Crystal  Symmetry  System  experiment  Theory  Cell volume per atom [Å³ per atom]
L10 NiPt  P4/mmm  -  -  r2SCAN  13.1
Rb₃CuMg₂Cl₉  C2/m  -  -  r2SCAN+rVV10  24.1
ScPd₂Zn₂  R3̄m  -  -  r2SCAN  15.5
La4Fe3In16  P4/mmm  -  -  r2SCAN  24.6
InSnSb  P6₃mc  uniaxial [0001] strain of -1.2%  -  PET-OMAD-S (machine-learned potential)  28.9
ordered Sn₀.₂₅Si₀.₇₅  P4̄m2  under 1 GPa pressure  -  PET-MAD-S 1.6 (machine-learned potential)  23.2
VIr5  Cmmm  -  -  r2SCAN  14.0
Cs₂CuCrS₄  Fddd  -  -  r2SCAN  29.2
HgZn₂S₃  Fdd2  -  -  r2SCAN  21.5
CsReF₈  P4/nmm  -  -  r2SCAN  15.8
Y₂IrPtIn₄  Amm2  -  -  r2SCAN  21.9
YWN₃  R3c  -  -  r2SCAN  12.3
ordered Sc₂In₀.₅Ga₀.₅C  P6̄m2  -  -  HSE06  17.9
ScHf₄In₅  P4/mmm  -  -  r2SCAN  21.5
GeSe  P63/mmc  -2.4% biaxial strain in the (10-10) plane  unstrained GeSe (Pnma): volume 22.57 Å³/atom (diffraction)  HISS  21.9
ZnAl₂S₄  Pc  -  ZnAl2S4 (Fd-3m): volume 17.88 Å³/atom (diffraction)  r2SCANh  21.0
Rb₇Th₂Se₉  P2/m  -  -  r2SCAN  37.1
MnPd₂Au  Fm3̄m  -  -  r2SCAN  15.7
BaCdTe₂  P2₁/c  -  -  HSE06  40.3
Mo₃S₄  R3̄  under 3 GPa pressure  Mo3S4 (R-3) at ambient pressure: volume 18.99 Å³/atom (diffraction)  PBEsol  18.0
CuP2O6  C2/c  -  volume 11.86 Å³/atom (diffraction)  r2SCAN+U+rVV10  11.6
Ag₂VO₂(PO₄)  C2/m  -  volume 12.33 Å³/atom (diffraction)  r2SCAN  12.2
TaW2  I4/mmm  -  -  r2SCAN  16.5
Pb₃Sn₂S₂Te₃  R3m  -  -  r2SCAN  30.6